The ionization energy is 4.96 eV for Lr, 7.42 eV for lead, 7.43 eV for manganese, 10.75 eV for radon, 5.64 eV for samarium, 5.39 eV for lithium, 7.58 eV for silver, 5.97 eV for americium, 5.21 eV for barium and 8.61 eV for antimony.